According to DFT (r2SCAN), Y6N5F in C2/m, no. 12 has an elastic constant C46 of 7.9 GPa.
According to QSGW with the vertex, W3TeS5 in C2/m, no. 12 has a QP energy gap at the vertex-corrected QSGW level of 1.35 eV and a vertex-corrected QSGW direct band gap of 1.61 eV.
At the DFT (r2SCAN) level, B1 sodium fluoride shows an average volume per atom of 12 Å3/atom. In experiments on it, the volume is 12.44 Å³/atom (303 K, diffraction).
According to r2SCAN+rVV10 with HSE06 band edges, a BN/ZnPS3 van der Waals heterostructure has a conduction band lineup (BN measured from ZnPS3) of 2.27 eV.
According to PBEsol+DMFT, Ni2TaZrGe4 in P4mm, no. 99 has a maximum dynamically screened moment of a d shell in the paramagnetic state of 0.147 Bohr magnetons, a largest instantaneous d-electron local moment of 1.002 Bohr magnetons and a mass enhancement m*/m of 1.235.
According to r2SCAN+rVV10, VCuCaTe3 in P21/m, no. 11 has a highest phonon frequency ω_max of 213 cm⁻¹, a first moment of the normalized phonon density of states of 123 cm⁻¹, a Θ_D from the first moment of the phonon DOS of 235 K, a max. phononic bandgap width of 0 cm⁻¹, a ZPVE of 22.8 meV/atom and a mass-specific isochoric heat capacity at 298 K of 0.269 J/(g K).
At the r2SCAN+rVV10 shifted to the HSE06 gap level, C44H32 in P-1, no. 2 shows a long-wavelength refractive index of 2.27, a clamped-ion dielectric permittivity ε(∞) of 5.16, a static electronic birefringence of 1.293, a birefringence (λ = 589 nm) of 0.937 and an energy at which direct absorption first reaches 1 per micrometre of 1.50 eV.
According to r2SCAN+rVV10, C10H10N6 in P-1 has a CBM effective mass of 7.80 mₑ.
According to DFT (r2SCAN), Zn3RhSr2 in Pmm2, no. 25 has a formation enthalpy of -0.3 eV per atom.
According to DFT-PBEsol, HfAuCu4 in F-43m has a minimum optical phonon frequency ω_min at the Γ point (imaginary modes negative) of 102.6 cm⁻¹.
At the DFT (r2SCAN) level, NbBaO2N in P4mm, no. 99 (temp. 300 K) shows a third-order anharmonic force in classically sampled thermal configurations as a percent of the harmonic force of 14, a percent 4-phonon contribution to τ⁻¹ of heat-carrying phonons of 6 and an off-diagonal contribution to lattice thermal conductivity in percent of 3.
According to r2SCAN+rVV10 with HSE06 band edges, Pna21 ZnSiN2(010) on Pnma BeAl2O4(101) has a valence band lineup (ZnSiN2 measured from BeAl2O4) of 1.53 eV and a conduction band lineup (ZnSiN2 measured from BeAl2O4) of -2.00 eV.